r2SCAN+rVV10 gives monoclinic NbTlOBr4 [C2] an isochoric heat capacity (50 K) of 82.6 J/(mol K), an isochoric heat capacity (100 K) of 124.6 J/(mol K), an isochoric heat capacity (200 K) of 152.6 J/(mol K), an isochoric heat capacity (298 K) of 161.7 J/(mol K), an isochoric heat capacity (600 K) of 170.8 J/(mol K) and an isochoric heat capacity (1000 K) of 172.9 J/(mol K).
PBEsol+DMFT gives monoclinic Al4CuCo3 [P2/m] (+3.6% strain along [001], no Poisson relaxation) an electronic heat capacity coefficient γ of 15.096 mJ/(mol K²).
r²SCAN predicts that orthorhombic InNi4Nb [Cmcm] has an energy above hull of 56 meV/atom, a cohesive energy of 4.78 eV/atom, a states at Fermi level of 0.28 per eV per atom, an unenhanced Sommerfeld coefficient of 3.90 mJ/(mol K²) and a density of 9.00 g/cm³.
r²SCAN predicts that MnPdCu2 [P4/mmm] has an energy above hull of 57 meV/atom, a cohesive energy of 3.99 eV/atom, a states at Fermi level of 0.22 per eV per atom, an unenhanced Sommerfeld coefficient of 2.04 mJ/(mol K²) and a density of 9.06 g/cm³.
PET-MAD, harmonic, at constant volume, on a structure that the potential relaxed and DFT didn't gives orthorhombic BeCdO2 [Pca2_1] a harmonic heat capacity at 298 K by a learned potential of 70.0 J/(mol K).
r²SCAN predicts that rhombohedral KAsF6 [R-3] has an isochoric heat capacity (50 K) of 48.8 J/(mol K), an isochoric heat capacity (100 K) of 83.2 J/(mol K), an isochoric heat capacity (200 K) of 130.4 J/(mol K), an isochoric heat capacity (298 K) of 157.6 J/(mol K), an isochoric heat capacity (600 K) of 186.4 J/(mol K) and an isochoric heat capacity (1000 K) of 194.4 J/(mol K).
r²SCAN gives arsenopyrite FeAsS (P = 1.5 GPa) a lowest optical phonon at the zone centre (negative if imaginary) of 149.4 cm⁻¹, a mean linear thermal expansion coefficient at 300 K of 7.178 10⁻⁶/K, a mean Grüneisen parameter at 300 K of 1.387, a heat capacity at constant pressure at 300 K of 63.81 J/(mol K) and an entropy at 298.15 K of 60.78 J/(mol K). In experiments on FeAsS (P21/c) at ambient pressure, the linear thermal expansion coefficient is 10.3 10⁻⁶/K (300 to 673 K, in situ synchrotron X-ray diffraction) and the heat capacity is 68.43 J/(mol K) (298.15 K, calorimetry from 5 K to above 600 K). In experiments on FeAsS (arsenopyrite, P21/c) at ambient pressure, the standard entropy is 68.5 J/(mol K) (298 K).
r²SCAN predicts that hexagonal Sn3RhY3Ge2 [P-62m] has an energy above hull of 78 meV/atom, a cohesive energy of 4.65 eV/atom, a states at Fermi level of 0.66 per eV per atom, an unenhanced Sommerfeld coefficient of 13.95 mJ/(mol K²), a density of 7.11 g/cm³ and a formation energy with spin-orbit coupling of -0.725 eV/atom.